## Ag3Au5 (Cmmm)
r2SCAN meta-GGA results
formation energy per atom: -0.07 eV/atom

## intermetallic FeIr4Rh3 (C2/m)
PET-OMat-S (machine-learned potential) results
formation energy per atom: -0.03 eV/atom

## SrRu2S5 (strontium ruthenium sulfide) (Cmc2_1)
r2SCAN meta-GGA results
formation energy per atom: -1.06 eV/atom

## TaWRu4Rh2 (C2/m)
DFT (PBEsol) results
formation energy per atom: -0.23 eV/atom

## intermetallic YCuIn3 (I4mm)
r2SCAN meta-GGA results
formation energy per atom: -0.35 eV/atom

## TlPdCl3 (thallium palladium chloride) (Pm-3m)
r2SCAN meta-GGA results
formation energy per atom: -0.90 eV/atom

## Al4NbRh2Ru4Ti (C2/m)
MACE-MPA-0 (machine-learned potential) results
formation energy per atom: -0.76 eV/atom

## portlandite calcium hydroxide
LAK results
formation energy per atom: -2.06 eV/atom
experimental value: formation enthalpy -986.1 kJ/mol (298.15 K, assessed experimental reference value)